Computed values

r²SCAN+U gives cubic quadruple perovskite CaMn7O12 a bulk elastic modulus of 200 GPa. In the lab, CaMn7O12 (rhombohedral quadruple perovskite, R-3) shows a bulk modulus of 190 GPa (single crystal, 300 K, high-pressure single-crystal XRD).
r2SCAN gives Be4SiN4 in P-43m a bulk elastic modulus of 250 GPa.
r2SCAN gives YPdGa2Al in I-4m2 a bulk elastic modulus of 105 GPa.
PBEsol gives Pb4CdS5 in I4 a bulk elastic modulus of 57 GPa.
r²SCAN+rVV10 predicts that antifluorite Rb2O has a bulk elastic modulus of 30 GPa.
r2SCAN predicts that LaYRhZn in F-43m has a bulk elastic modulus of 78 GPa.
r²SCAN+U gives BaCuB2O5 in C2 a bulk elastic modulus of 62 GPa.
r2SCAN gives TiN in R3m a bulk elastic modulus of 289 GPa. Experiment gives TiN (Fm-3m) a bulk modulus of 282 GPa (powder, radial X-ray diffraction in a diamond-anvil cell at 54.7 degrees).
r2SCAN gives CuZnAlSe3 in C2221 a bulk elastic modulus of 70 GPa.
r²SCAN+rVV10 gives La6PtSe5 in C2/m a bulk elastic modulus of 71 GPa.
r²SCAN+U gives Li4Mn3V(PO4)4 in Pm a bulk elastic modulus of 93 GPa.
r2SCAN gives orthorhombic carnegieite NaAlSiO4 a bulk elastic modulus of 60 GPa. Measurements on NaAlSiO4 (calcium ferrite type, Pnma) find a bulk modulus of 220 GPa (K' = 4.1, compression to 40 GPa).